DFT results

* CaTi(BO3)2 (space group R-3, No. 148): a hybrid's calculation of manganese's light (HSE06 ΔSCF on r²SCAN+U's structure, scaled to measurement) Mn²⁺ emission energy 2.298 eV
* NiIrO4 (space group Cmmm, No. 65), (110) facet, terminated by a half-occupied layer of Ni over O: DFT-r2SCAN WF 5.18 eV
* Zr2WO4(PO4)2 (space group Pbcn, No. 60), Zr self-interstitial (Zr_i): r²SCAN with HSE06 band edges (remark: further charges may be stable) (+4/+3) defect level above the top of the valence band 3.23 eV, (+4/+3) defect level below the bottom of the conduction band 2.04 eV, (+3/+2) defect level above the top of the valence band 3.96 eV
* Mg2AgAl (space group Pmmm, No. 47): DFT-r2SCAN ε_2^inter(3 eV) 5.9, ε_2^inter(5 eV) 1.5